{"formula": "LaPd6Cu6", "sg": "Immm", "xc": "r2SCAN meta-GGA", "copper 3d occupation number per atom": 9.8, "copper 3d band centre (filled states only, Fermi level at zero) [eV]": -2.67}
{"formula": "Ca5Ge3", "sg": "I4/mcm", "xc": "r2SCAN meta-GGA", "remark": "without LO-TO splitting", "highest optical phonon frequency at Γ [cm-1]": 235}
{"formula": "Bi4CdS7 (bismuth cadmium sulfide)", "sg": "Cm", "xc": "r2SCAN+rVV10", "mean Bader atomic volume of bismuth [Å³]": 22.5, "mean Bader atomic volume of cadmium [Å³]": 16.9, "mean Bader atomic volume of sulfur [Å³]": 27.6}
{"formula": "Mg-Au-Zn compound Mg3Au4Zn7", "sg": "C2/m", "xc": "r2SCAN meta-GGA", "density of states at the Fermi level [per eV per atom]": 0.23}
{"formula": "Chevrel-phase Mo6ThS8", "xc": "r2SCAN meta-GGA", "splitting of the top two valence bands [eV]": 0.17}
{"formula": "Cr-Rh-Pb compound CrRh2Pb", "sg": "I4/mmm", "case": "biaxial ε_∥ = +1%, (001) plane", "xc": "PET-OMat-S (machine-learned potential)", "cell volume per atom [A^3/atom]": 16.3}
{"formula": "Zn2YLaAs2O2", "sg": "P4mm", "case": "mobile holes (h⁺)", "xc": "HSE06 with spin–orbit coupling", "Seebeck coefficient (1e+18 cm⁻³ doping, 600 K) [μV/K]": 613, "Seebeck coefficient (1e+19 cm⁻³ doping, 600 K) [μV/K]": 418, "Seebeck coefficient (1e+20 cm⁻³ doping, 600 K) [μV/K]": 238, "Seebeck coefficient (1e+21 cm⁻³ doping, 600 K) [μV/K]": 88}
{"formula": "double perovskite UMgBa2O6", "xc": "r2SCAN shifted to the HSE06 gap", "direct optical absorption onset E_onset at 10 μm⁻¹ [eV]": 4.83, "α at 589 nm (direct transitions only) [per μm]": 0.00, "ideal solar conversion efficiency of a 0.5 micron thick PV cell without phonon-assisted absorption [%]": 0.0}
{"formula": "C14H24CuN2O10S4", "sg": "P-1", "xc": "r2SCAN+rVV10", "first-order pressure coefficient of the electronic gap [meV/GPa]": -9.7, "calculated hydrostatic deformation potential of the gap (dE_g/dlnV) [eV]": 0.15, "calculated direct band gap deformation potential ∂E_g,dir/∂ln V [eV]": 0.10, "incompressibility K [GPa]": 15.7}
{"formula": "C9H11FN6O2", "sg": "P-1", "xc": "r2SCAN+rVV10", "nearest-neighbour H–N distance [angstrom]": 1.02, "nearest-neighbour C–H distance [angstrom]": 1.08, "nearest-neighbour C–O distance [angstrom]": 1.25, "nearest-neighbour C–N distance [angstrom]": 1.32, "first-neighbor distance r(C–C) [angstrom]": 1.35, "nearest-neighbour C–F distance [angstrom]": 1.35}
{"formula": "BaCuScS3", "sg": "Cmcm", "case": "La on Ba's site, in the growth that favours it most", "xc": "r2SCAN with HSE06 band edges", "E_form (E_F at midgap) [eV]": 0.16}
{"formula": "Sc2PtAl", "sg": "P4/mmm", "xc": "r2SCAN meta-GGA", "remark": "metallic, and in good metals electrons carry most of the heat", "Pugh's ductility index (B/G)": 2.13, "longitudinal elastic wave velocity (v_l) [km s⁻¹]": 5.02, "v_t [km s⁻¹]": 2.70, "average speed of sound [km s⁻¹]": 3.01, "Θ_D [K]": 339, "minimum lattice contribution to the thermal conductivity [W/mK]": 0.83}
{"formula": "RbMgIrCl6", "sg": "P312", "case": "(11-20) surface, 6.3 Å film", "xc": "HSEsol+SOC", "calculated lowest direct band-gap energy E_dir [eV]": 2.320}
{"formula": "A15 niobium-tin", "xc": "HSE06 hybrid DFT", "cell volume per atom [A^3/atom]": 18.5, "measured": "volume 18.64 Å³/atom (diffraction)"}
{"formula": "amorphous GaAsTeSe (atomic ratio Ga:As:Te:Se = 12:37:28.1:22.9)", "xc": "r2SCAN+D3", "remark": "a learned potential made the glass", "energy of formation (E_form) [eV/atom]": -0.086}
{"formula": "Ag3Cr3TiS8", "sg": "Cm", "xc": "r2SCAN shifted to the HSE06 gap", "refractive index in the long-wavelength limit": 3.01, "electronic part of the relative permittivity (ε_el)": 9.06, "optical constant n at 589 nm": 3.66, "birefringence Δn at long wavelengths": 0.160, "double refraction for 589 nm light": 0.100, "direct optical absorption onset E_onset at 1 μm⁻¹ [eV]": 1.63}